First-principles data

Ga5AlAs6 in C222 by r2SCAN => cell volume per atom 22.8 A^3/atom
MgMo2O5 in Cmcm by r2SCAN+U => cell volume per atom 12.6 A^3/atom
ε-InSe in P-6m2, +1.5% strain applied along the [11-20] axis by MACE-MPA-0+D3(BJ) (machine-learned potential) => cell volume per atom 30.4 A^3/atom
zinc-blende CdTe, +1% (110) biaxial strain by PET-OMAD-S+D3(BJ) (machine-learned potential) => cell volume per atom 33.3 A^3/atom [experiment: unstrained CdTe (F-43m): volume 34.01 Å³/atom (diffraction)]
TiVN2 in R-3m, spin polarization neglected by r2SCAN => cell volume per atom 9.0 A^3/atom
Cs6CaF8 in R-3 by r2SCAN => cell volume per atom 24.2 A^3/atom
LuBiO2 in R-3m by MACE-MPA-0 (machine-learned potential) => cell volume per atom 17.6 A^3/atom
ScTiN in Pnma by r2SCAN => cell volume per atom 14.2 A^3/atom
Sn2BiAsSe2S3 in Cm by LDA => cell volume per atom 24.6 A^3/atom
Ca3Ag2Ga in P4/mmm by PBEsol => cell volume per atom 23.9 A^3/atom
dreyerite (BiVO4) by HSE06 => cell volume per atom 14.3 A^3/atom [experiment: volume 14.63 Å³/atom (diffraction)]
Gd3CmZr4O14 in R-3m by r2SCAN => cell volume per atom 13.5 A^3/atom
InGaO3 in Cmc21, -1.5% strain applied along the [100] axis by HSE06+D3(BJ) => cell volume per atom 12.2 A^3/atom [experiment: unstrained InGaO3 (P63/mmc): volume 11.42 Å³/atom (diffraction)]
RaP2O6 in P-31m by r2SCAN+D4 => cell volume per atom 12.1 A^3/atom
Sr2MgHg3 in Cm by r2SCAN => cell volume per atom 28.6 A^3/atom
BaAgIn2 in R3m by MS0 => cell volume per atom 30.7 A^3/atom
NaPd3Pb5 in P6/mmm by r2SCAN => cell volume per atom 25.7 A^3/atom
Pt2SSe in P-4m2 by PBEsol => cell volume per atom 19.7 A^3/atom
Mn2Zn5Ga in Pbam by r2SCAN => cell volume per atom 14.0 A^3/atom
Al7NP6 in I-4m2 by PET-OMAD-S (machine-learned potential) => cell volume per atom 18.6 A^3/atom
AgPbBi2Te4 in P2/m, at 2 GPa by r2SCAN => cell volume per atom 30.7 A^3/atom
Ti3Zn2Cd in Cmmm by HSE06 (remark: doubtful) => cell volume per atom 16.7 A^3/atom
RbDyMo2O8 in P-3m1 by r2SCAN => cell volume per atom 19.8 A^3/atom
C22H8S6 in P-1 by rVV10 => cell volume per atom 12.0 A^3/atom [experiment: volume 12.17 Å³/atom (298 K, diffraction)]